Calculated properties

MgCdTe₂ (magnesium cadmium telluride) [P6̄m2], 4 + 4 superlattice
functional: PBEsol
atomic volume: 26.6 Å3/atom

CaLaMn₄Ge₄ (calcium lanthanum manganese germanide) [P4/mmm]
functional: PET-OMat-S (machine-learned potential)
atomic volume: 17.8 Å3/atom

Sc-Ru-Al compound ScRuAl [Pnma]
functional: r2SCAN
atomic volume: 16.8 Å3/atom

cubic Laves phase ScCo₂
functional: HSE06+D3
atomic volume: 14.1 Å3/atom
lab value: volume 13.63 Å³/atom (diffraction)

RbGaGeBr6 [P312]
functional: MS0
atomic volume: 35.9 Å3/atom

Rb₃RhClF₅ [Cm]
functional: HSE06
atomic volume: 25.2 Å3/atom

Pd-Sn compound Pd₃Sn [Pmmn]
functional: PBEsol
atomic volume: 15.7 Å3/atom
lab value: Pd3Sn (Pm-3m): volume 15.61 Å³/atom (diffraction)

CsKAu2Cl8 [C2]
functional: PBEsol
atomic volume: 29.6 Å3/atom

Ca-Zn-Sn compound CaZnSn [Pnma]
functional: r2SCAN
atomic volume: 23.8 Å3/atom
lab value: CaZnSn (P63mc): volume 23.86 Å³/atom (diffraction)

LaRuOsB₂ (lanthanum ruthenium osmium boride) [F222]
functional: r2SCAN
atomic volume: 15.3 Å3/atom

HfZr₃B₄ (hafnium zirconium boride) [Cm]
functional: HSE06
atomic volume: 13.3 Å3/atom

Zr-Al-Ni compound ZrAlNi₆ [P4/mmm]
functional: r2SCAN
atomic volume: 11.9 Å3/atom

Rb3NpSb3Se8 [R-3m]
functional: r2SCAN+rVV10
atomic volume: 32.3 Å3/atom

Gd₅Ge₃C [P6₃/mcm]
functional: r2SCAN
atomic volume: 23.3 Å3/atom

K₂GeI₆ [I4/m]
functional: PBEsol
atomic volume: 37.2 Å3/atom

MnGaSi [I4/mmm], -2% biaxial strain in the (001) plane
functional: SevenNet-0 (machine-learned potential)
remark: doubtful: it relaxed to a cell whose proportions differ from the given one's by over 8%
atomic volume: 13.4 Å3/atom